{"compound": "orthorhombic AGS", "system": "substitutional N impurity at the S site, Wyckoff position 4a (0.06, 0.61, 0.65)", "method": "r2SCAN with HSE06 band edges", "transition level above valence band (0/-1) [eV]": 0.80, "transition level below conduction band (0/-1) [eV]": 1.58}
{"compound": "ErFeB4", "space_group": "Pbam, #55", "method": "DFT (r2SCAN)", "bulk modulus [GPa]": 206}
{"compound": "NaAgSe", "space_group": "P6_3/mmc, #194", "method": "DFT-LDA", "volume [Å³/atom]": 20.7}
{"compound": "C8H9N3S", "space_group": "P2_1, #4", "method": "r2SCAN+rVV10", "distance to the next valence band [eV]": 0.00}
{"compound": "BaAuBi", "space_group": "P6_3/mmc, #194", "method": "revM06", "theoretical smallest direct gap [eV]": 0.878}
{"compound": "MgInBr2Cl", "space_group": "P4/mmm, #123", "system": "+3% strain applied along the [110] axis", "method": "revM11", "theoretical smallest direct gap [eV]": 8.290}
{"compound": "LiBiPd2O4", "space_group": "P4/nmm", "method": "DFT (r2SCAN)", "energy above hull [meV/atom]": 0.0, "cohesive energy [eV/atom]": 4.08, "density [g/cm³]": 7.86, "formation energy with spin-orbit coupling [eV/atom]": -1.104}
{"compound": "Rb2MnBr4", "space_group": "I4/mmm, #139", "method": "r2SCAN+U+rVV10", "Neel temperature [K]": 42, "mean field temperature [K]": 106, "Curie Weiss temperature [K]": -122, "magnon bandwidth [meV]": 11, "fastest magnon speed [km/s]": 6.3}
{"compound": "TaOI2", "space_group": "C2/m, #12", "expt.": "volume = 26.61 Å³/atom (293 K, diffraction)", "method": "r2SCAN+rVV10", "volume [Å³/atom]": 26.8}
{"compound": "Y3RhGa5", "space_group": "P-62m", "method": "DFT (r2SCAN)", "mean Bader charge (Y) [e]": 1.60, "mean Bader charge (Rh) [e]": -1.33, "mean Bader charge (Ga) [e]": -0.70}
{"compound": "MgAg6Bi", "space_group": "P-6m2, #187", "system": "substitutional Li impurity at the Mg site, substituted fraction x = 1/6", "method": "DFT (r2SCAN)", "lattice constant a [Å]": 6.067, "lattice constant c [Å]": 4.800, "mean distance from the doped site to its 12 nearest neighbours [Å]": 2.993, "change in volume per atom [%]": -0.233}
{"compound": "amorphous Hf0.56Sc0.44O1.78", "method": "r2SCAN+rVV10", "remark": "a learned potential made the glass", "density [g/cm³]": 7.28}
{"compound": "Sc4AgCu2Ga", "space_group": "R-3m", "method": "PET-MAD-S 1.6 (machine-learned potential)", "elastic constant C44 [GPa]": 35.86, "Poisson's ratio (Hill average)": 0.284, "longitudinal speed of sound in a polycrystal [km/s]": 5.012, "transverse speed of sound in a polycrystal [km/s]": 2.754, "elastic Debye temperature [K]": 347.9}
{"compound": "CaLaMnNbO6", "space_group": "Pc", "method": "r2SCAN+U", "quadrupole coupling size (La) [MHz]": 101, "highest NQR line (La) [MHz]": 20.4, "field gradient Vzz (Mn) [×10²¹ V/m²]": 6.19, "field gradient's asymmetry (Mn)": 0.10, "quadrupole coupling size (Mn) [MHz]": 49.4, "highest NQR line (Mn) [MHz]": 14.8}
{"compound": "Zr3Cu3Al2", "space_group": "P-62m, #189", "method": "DFT (r2SCAN)", "nearest neighbours (Cu–Al) [Å]": 2.41, "nearest neighbours (Zr–Cu) [Å]": 2.86}
{"compound": "FeIr5", "space_group": "Cm, #8", "method": "DFT (r2SCAN)", "nearest neighbours (Ir–Ir) [Å]": 2.65, "nearest neighbours (Fe–Ir) [Å]": 2.66}
{"compound": "cubic PSN", "space_group": "Fm-3m, #225", "method": "SevenNet-l3i5 (machine-learned potential)", "formation energy [eV/atom]": -2.23}
{"compound": "ordered In0.5Ga0.5N", "space_group": "P3m1, #156", "expt.": "In0.5Ga0.5N (alloy, wurtzite, P63mc): band gap = 1.75 eV (film, 295 K, optical absorption)", "method": "GW (G0W0 from PBEsol)", "theoretical smallest direct gap [eV]": 1.058}
{"compound": "beta-PbO", "space_group": "Pbcm", "system": "O vacancy, in the growth that favours it most", "method": "r2SCAN+rVV10 with HSE06 band edges", "remark": "further charges may be stable", "formation energy with Fermi level in mid gap [eV]": 0.23}
{"compound": "Pd8Ge2Bi", "space_group": "C2/m", "method": "DFT (PBEsol)", "volume [Å³/atom]": 15.7}
{"compound": "K2Ag4Te3", "space_group": "C2/m", "method": "hybrid DFT (HSE06)", "bulk modulus in HSE06 [GPa]": 22, "shear modulus in HSE06 [GPa]": 7, "Young's modulus in HSE06 [GPa]": 20}
{"compound": "Tl3TaSe4", "space_group": "I-43m", "system": "electrons", "method": "r2SCAN + spin-orbit coupling", "Seebeck coefficient at 300 K (doping 1e+18 per cm³) [μV/K]": -518, "Seebeck coefficient at 300 K (doping 1e+19 per cm³) [μV/K]": -322, "Seebeck coefficient at 300 K (doping 1e+20 per cm³) [μV/K]": -146, "Seebeck coefficient at 300 K (doping 1e+21 per cm³) [μV/K]": -83}
{"compound": "Zr2AuZn", "space_group": "Amm2, #38", "method": "DFT (r2SCAN)", "interband ε2 (3 eV)": 11, "interband ε2 (5 eV)": 6.1}
{"compound": "MnFe2PtPd2", "space_group": "P2/m, #10", "method": "DFT (PBEsol)", "remark": "not the ground state", "mean distance from the Pd site to its 12 nearest neighbours [Å]": 2.672}